Measurements on RbMo6Se7 (R-3, hexagonal axes, Z = 6, diffraction) yield a unit cell volume of 1943 Å³.

By experiment, one obtains for SeO2 (tetragonal, P42/mbc, Z = 8) a unit cell volume of 352.1 Å³.

Measurements on RbB2SbO6 (Cc, 40 atoms per cell, 293 K, diffraction) yield a unit cell volume of 506.7 Å³.

By experiment, one obtains for RbCd13 (Fm-3c, Z = 8) a unit cell volume of 2651 Å³.